* monoclinic Ba2Si3O8 (No. 14), holes: r2SCAN+SOC (remark: The holes are so heavy that they may hop rather than move in bands, which the calculation assumes) absolute Seebeck coefficient S(T = 600 K) at doping level N = 1e+18 cm⁻³ 795 uV/K, absolute Seebeck coefficient S(T = 600 K) at doping level N = 1e+19 cm⁻³ 597 uV/K, absolute Seebeck coefficient S(T = 600 K) at doping level N = 1e+20 cm⁻³ 398 uV/K, absolute Seebeck coefficient S(T = 600 K) at doping level N = 1e+21 cm⁻³ 203 uV/K
* Y4TaN5 (I4): r2SCAN meta-GGA shear modulus 130 GPa, elastic modulus (E) 309 GPa, Poisson's ratio 0.19, ρ 7.36 g/cc, bulk modulus B 164 GPa, AU 0.14
* tetragonal Sr3YMg4(0 0 1) slab (No. 123), Sr-terminated, with Mg and Y beneath: r2SCAN meta-GGA electron work function 2.86 eV
* tetragonal Ca2Au7Zn (No. 115): r2SCAN meta-GGA imaginary dielectric function ε2 (interband only) at 0.5 eV 86, imaginary dielectric function ε2 (interband only) at 0.75 eV 40, imaginary dielectric function ε2 (interband only) at 1 eV 29, imaginary dielectric function ε2 (interband only) at 1.25 eV 20, imaginary dielectric function ε2 (interband only) at 1.5 eV 15, imaginary dielectric function ε2 (interband only) at 2 eV 10
* β-quartz GeO2: r2SCAN meta-GGA average volume per atom 16.3 A^3/atom; vs observed: GeO2 (P42/mnm): volume 9.23 Å³/atom (diffraction)
* Ag3ReBr7 (Cm): r2SCAN+rVV10 E_above_hull 55 meV/atom, E_coh 2.91 eV per atom, ρ 5.71 g/cc, ΔEf with SOC -0.366 eV per atom
* L21 Co2HfSn: r2SCAN+SOC mL(Co) with spins along the a direction 0.052 μ_B, mL(Hf) with spins along the a direction -0.008 μ_B
* orthorhombic ScRhSi (No. 62): r2SCAN meta-GGA 400–700 nm absorption cross section per volume of a sphere in water in the small-particle limit 14 μm²/μm³, 700–1350 nm absorption cross section per volume of a sphere in water in the small-particle limit 5.5 μm²/μm³